Simulation summary

With r²SCAN, we obtain for AgPtIrO6 in P-31c an energy above the hull (EAH) of 62 meV/atom, a cohesive energy per atom of 4.15 eV per atom, a D(EF) of 0.34 per eV per atom, an unenhanced Sommerfeld coefficient γ of 7.11 mJ/(mol K²), a ρ_calc of 9.03 g/cm^3 and a ΔHf (incl. SOC) of -0.540 eV per atom. With a learned potential, harmonic, at constant volume, without any electrons' part, on a structure that the potential relaxed and DFT didn't, we obtain for LaAu₃In₂ in P6₃/mmc a harmonic phonon heat capacity at 298 K calculated with a machine-learned potential of 147.0 J/(mol K). With r²SCAN, we obtain for Zr₃Fe₈Co in R3m an energy above the hull (EAH) of 80 meV/atom, a cohesive energy per atom of 5.04 eV per atom, a D(EF) of 0.79 per eV per atom, an unenhanced Sommerfeld coefficient γ of 22.3 mJ/(mol K²) and a ρ_calc of 7.63 g/cm^3. With PBEsol+DMFT, we obtain for Ta₅VSe₄ in Cmmm a Sommerfeld parameter γ of 8.77 mJ/(mol K²). Calculations on Au10In3 with Ag on 4 of 20 Au sites and Pb on 2 of 6 In sites with r²SCAN yield a relative volume of formation of -4.76 %, an enthalpy of formation from the elements of -0.0967 eV/atom and an energy relative to the lowest-energy decomposition products of 0.0052 eV/atom. Calculations on TiCrIr2B2 in P-62m with r²SCAN yield an energy above the hull (EAH) of 46 meV/atom, a cohesive energy per atom of 6.46 eV per atom, a D(EF) of 0.31 per eV per atom, an unenhanced Sommerfeld coefficient γ of 4.38 mJ/(mol K²), a ρ_calc of 12.41 g/cm^3 and a ΔHf (incl. SOC) of -0.658 eV per atom. Calculations on BaLaGe in Cmcm with r²SCAN yield an energy above the hull (EAH) of 95 meV/atom, a cohesive energy per atom of 3.92 eV per atom, a D(EF) of 0.09 per eV per atom, an unenhanced Sommerfeld coefficient γ of 0.66 mJ/(mol K²) and a ρ_calc of 5.22 g/cm^3. Calculations on β-Sr2SiO4 in P21/c with r²SCAN yield a mass density at 300 K of 4.47 g/cm^3, a static bulk modulus of 91 GPa, a B(0 K) of 89 GPa, a B(300 K) of 86 GPa, an isobaric heat capacity at 300 K of 133.0 J/(mol K) and a specific heat c at T = 300 K of 0.497 J g⁻¹ K⁻¹. When it is measured, the heat capacity is 134.3 J/(mol K) (298.15 K, evaluated compilation). When Sr2SiO4 (orthorhombic, Pnma) is measured, the density is 4.5 g/cm³ (298 K). With GGA-PBEsol, we obtain for HgBiAs in R3m a lowest optical-branch frequency at the BZ center (negative for an imaginary mode) of 45.60 cm^-1, a directionally averaged linear coefficient of thermal expansion (CTE) at 300 K of 29.48 ppm/K, an average Grüneisen parameter at 300 K of 1.403, a Cp at 300 K of 77.04 J/(mol K) and a S(298.15 K) of 163.95 J/(mol K). With r²SCAN, we obtain for Ca2Rh4GeAs3 in P-4m2 an energy above the hull (EAH) of 46 meV/atom, a cohesive energy per atom of 4.68 eV per atom, a D(EF) of 0.40 per eV per atom, an unenhanced Sommerfeld coefficient γ of 9.4 mJ/(mol K²) and a ρ_calc of 7.39 g/cm^3. Calculations on Cs₂PuI₂Cl₂ in I4/mmm with r2SCAN+rVV10 yield an energy above the hull (EAH) of 38 meV/atom, a cohesive energy per atom of 3.54 eV per atom, a D(EF) of 0.06 per eV per atom, an unenhanced Sommerfeld coefficient γ of 0.98 mJ/(mol K²), a ρ_calc of 4.69 g/cm^3 and a ΔHf (incl. SOC) of -1.941 eV per atom. Calculations on NbRh in P4/mmm (-0.8% equibiaxial strain in (100)) with PBEsol+DMFT yield a Sommerfeld parameter γ of 4.280 mJ/(mol K²). With r²SCAN, we obtain for Ti₃Zn₃N in Fd3̄m a heat capacity Cv at 50 K of 25.9 J/(mol K), a heat capacity Cv at 100 K of 81.2 J/(mol K), a heat capacity Cv at 200 K of 134.4 J/(mol K), a heat capacity Cv at 298 K of 153.3 J/(mol K), a heat capacity Cv at 600 K of 168.7 J/(mol K) and a heat capacity Cv at 1000 K of 172.2 J/(mol K). With r²SCAN, we obtain for Zr₂Mo in Cmcm an energy above the hull (EAH) of 104 meV/atom, a cohesive energy per atom of 5.63 eV per atom, a D(EF) of 1.02 per eV per atom, an unenhanced Sommerfeld coefficient γ of 7.17 mJ/(mol K²) and a ρ_calc of 7.57 g/cm^3. With r2SCAN, harmonic, at constant volume, we obtain for Sc₃GaO in Pm3̄m a constant-volume heat capacity at 298 K (r2SCAN, harmonic approximation) of 109.5 J/(mol K). With r2SCAN+rVV10, we obtain for melt-quenched amorphous Al₀.₈₅Sc₀.₁₅O₀.₆N₀.₆ (remark: a learned potential made the glass) a vibrational entropy (300 K) of 1.58 k_B per atom and a zero-point energy of 89.8 meV/atom. With r2SCAN+rVV10, we obtain for melt-quenched amorphous In₂O₃-SiO₂-SnO₂ (molar ratio 60:30.4:9.6) (remark: a learned potential made the glass) a vibrational entropy (300 K) of 2.47 k_B per atom and a zero-point energy of 70.0 meV/atom. With r²SCAN, we obtain for Sr₃GaN₃ in P6₃/m a vibrational entropy at 50 K of 15.4 J/(mol K), a vibrational entropy at 100 K of 56.0 J/(mol K), a vibrational entropy at 200 K of 130.2 J/(mol K), a vibrational entropy at 298 K of 186.2 J/(mol K), a vibrational entropy at 600 K of 298.2 J/(mol K) and a vibrational entropy at 1000 K of 385.0 J/(mol K). With PET-MAD, harmonic, at constant volume, on a structure that the potential relaxed and DFT didn't, we obtain for ScSnSbS₅ in P2₁/m a harmonic phonon heat capacity at 298 K calculated with a machine-learned potential of 182.4 J/(mol K). Calculations on TiFe₃ in Pm3̄m with PBEsol+DMFT yield a Sommerfeld parameter γ of 49.88 mJ/(mol K²). Calculations on L12 CuAu₃ with r²SCAN yield a heat capacity Cv at 50 K of 56.0 J/(mol K), a heat capacity Cv at 100 K of 84.4 J/(mol K), a heat capacity Cv at 200 K of 95.6 J/(mol K), a heat capacity Cv at 298 K of 97.6 J/(mol K), a heat capacity Cv at 600 K of 99.2 J/(mol K) and a heat capacity Cv at 1000 K of 99.6 J/(mol K). Calculations on Ni₈AlAs₂ in Immm with r²SCAN yield an energy above the hull (EAH) of 39 meV/atom, a cohesive energy per atom of 4.50 eV per atom, a D(EF) of 0.48 per eV per atom, an unenhanced Sommerfeld coefficient γ of 12.4 mJ/(mol K²) and a ρ_calc of 8.40 g/cm^3. Calculations on InAl11O17 in P63/mmc with r2SCAN, quasi-harmonic to first order, at constant pressure, with the electrons' part, if any yield a Cp(300 K) from r2SCAN of 476 J/(mol K). With r2SCAN+rVV10, we obtain for melt-quenched amorphous B₅₅H₂₂N₂₃ (mass density 2.413 g cm⁻³) (remark: a learned potential made the glass) a vibrational entropy (300 K) of 0.649 k_B per atom and a zero-point energy of 174 meV/atom.